We ran DFT-r2SCAN on B33 TiNi (Cmcm) and found that its crystal density is 6.54 g/cm^3, its decomposition energy (negative if stable) is -32 meV/atom, its cohesive energy Ec is 5.07 eV per atom and its Fermi-level density of states is 0.38 per eV per atom. When TiNi (austenite, Pm-3m) is measured, the density is 6.45 g/cm³ (typical value for wire).
We ran DFT-r2SCAN on WSI (F-43m, cubic) and found that its net spin moment is 0.0 μ_B/atom.
When the (010) surface of In3PSb2 (Imm2) (20.1 Å film) is calculated with DFT-r2SCAN, the E_vac − E_CBM is 4.2 eV.
We ran DFT-r2SCAN on Na2BeB2O5 (C2, monoclinic) and found that its electronic part of the relative permittivity (εel) is 2.29, its minimum optical vibrational frequency is 64 1/cm, its maximum zone-center phonon frequency with LO-TO splitting is 1515 1/cm and its reciprocal effective permittivity for polarons (1/ε∞ − 1/ε0) is 0.273.
When a 2D form of anhydrous magnesium chloride is calculated with HSEsol, the computed smallest direct gap is 7.376 eV.
We ran DFT-r2SCAN on Rb2Sr(SeO4)2 (R-3m, rhombohedral) and found that its electronic dielectric permittivity εel (r2SCAN meta-GGA) is 2.67.
When Rb2AuAs (Cmcm) is calculated with r2SCAN+rVV10 (remark: without LO-TO splitting), the highest optical phonon frequency at Γ is 209 1/cm.
We ran DFT-HSE06 on KNaCu4P2 (R3m) and found that its computed min. direct gap is 1.85 eV, its crystal density is 3.24 g/cm^3 and its decomposition energy (negative if stable) is 48 meV/atom.
We ran DFT-r2SCAN on huntite (CaMg3(CO3)4) and found that its formation energy from the elements is -2.3 eV per atom. In experiments on CaMg3(CO3)4 (R32), the formation enthalpy is -4548 kJ/mol (huntite, 298 K).
We ran GFN1-xTB (tight binding) on Si7C4Ge3 (R3m, rhombohedral) (biaxially strained by -0.75% in the (0001) plane) and found that its computed E_gap is 0.0 eV.
We ran DFT-r2SCAN on MnVO3 (Cc) and found that its crystal density is 5.07 g/cm^3 and its cohesive energy Ec is 5.64 eV per atom.
We ran PET-OMat-S (machine-learned potential) on CdZnS2 (P6_3mc, hexagonal) and found that its atomic volume is 23 Å³/atom.
When CeOsPN (P4/nmm, tetragonal) is calculated with DFT-r2SCAN, the net spin moment is 0.0 μ_B/atom.
We ran r2SCAN+rVV10 on LiSb3O4Cl2 (Amm2, orthorhombic) and found that its Brillouin figure (n⁷p²/ρv)_max is 508.8 10⁻⁹ m² s/kg, its pressure coefficient of the mean refractive index is 13.19 10⁻³ per GPa, its maximum stress-optic constant C is 20.1 per TPa and its largest longitudinal-mode acousto-optic figure of merit is 15 10⁻¹⁵ s³/kg.
We ran DFT-r2SCAN on BaLa4Sb4Se (I4/mmm, tetragonal) and found that its crystal density is 5.87 g/cm^3, its decomposition energy (negative if stable) is 28 meV/atom, its cohesive energy Ec is 4.72 eV per atom and its Fermi-level density of states is 0.021 per eV per atom.
We ran GFN1-xTB (tight binding) on Ti3V2CN4 (R-3m, rhombohedral) (uniaxially strained by +1.2% along [11-20]) and found that its atomic volume is 9 Å³/atom.
We ran r2SCAN+rVV10 on PdSeCl (C2/m) and found that its crystal density is 5.32 g/cm^3, its decomposition energy (negative if stable) is 32 meV/atom and its cohesive energy Ec is 3.35 eV per atom.
We ran CHGNet 0.3.0 (machine-learned potential) on Sr2VMnO6 (P4/mmm, tetragonal) (remark: without LO-TO splitting) and found that its highest optical phonon frequency at Γ is 568 1/cm.
We ran PET-MAD-S 1.6 (machine-learned potential) on BeZnS2 (P3m1, trigonal) (remark: without LO-TO splitting) and found that its highest optical phonon frequency at Γ is 580 1/cm.
When LuCoSi (Pnma, orthorhombic) is calculated with DFT-r2SCAN, the crystal density is 9.24 g/cm^3, the decomposition energy (negative if stable) is -26 meV/atom, the cohesive energy Ec is 5.29 eV per atom and the Fermi-level density of states is 0.58 per eV per atom.
When NaCu3TiSe4 (P-43m, cubic) is calculated with DFT-r2SCAN, the minimum direct band gap in r2SCAN (starting point of the model) is 1.95 eV.
When a (110)-oriented surface of Ru2CoNi (Pmmm, orthorhombic) (4.2 Å thin film) is calculated with DFT-PBEsol, the density of states within about 0.2 eV of the Fermi energy is 1.301 states/eV per atom, the spin polarisation in the vicinity of the Fermi level is -7.93 % and the maximum local spin moment is 1.022 Bohr magnetons.
When Zr2CCl2 (P-3m1, trigonal) is calculated with r2SCAN, for the best-conducting or the mean polarisation, the lowest plasmon energy (best-conducting or mean polarization) is 10.00 eV.
When a 2D form of carbon (R-3m, rhombohedral) (1-layer slab) is calculated with rev-vdW-DF2, the cleaving energy is 0.3 J m⁻².
When SbTe (Fm-3m, cubic) is calculated with r2SCAN+rVV10, for the best-conducting or the mean polarisation, the lowest plasmon energy (best-conducting or mean polarization) is 5.45 eV.
When ScRh3B (Pm-3m, cubic) is calculated with DFT-PBEsol, the intrinsic resistivity at 300 K is 25 uOhm cm.
We ran DFT-PBEsol on Ag3Sn (Pm-3m, cubic) and found that its atomic volume is 18 Å³/atom. When Ag3Sn (Pmmn) is measured, the volume is 18.49 Å³/atom (diffraction).
We ran DFT-r2SCAN on Ag4AlO2 (R-3m) and found that its net spin moment is 0.0 μ_B/atom.
When PdTl2 (I4/mcm) is calculated with r2SCAN+rVV10, the flat-surface solar absorptance is 28 %, the −ε′/ε″ (633 nm) is 1.06, the reflectance at 633 nm is 75 %, the visible light transmittance of a film 10 nm thick is 27 % and the absolute reflectance anisotropy between polarizations at 633 nm is 9 points.
We ran DFT-PBEsol on PbGe5C6 (P3m1, trigonal) and found that its electron band mass is 0.39 m₀.
When HgCd3S4 (Cm) (on the lattice of HgZn3S4) is calculated with DFT-PBE, the computed E_gap is 0.8 eV.
We ran DFT-r2SCAN on LiCuPtO2 (Cmcm, orthorhombic) and found that its formation energy from the elements is -1.0 eV per atom.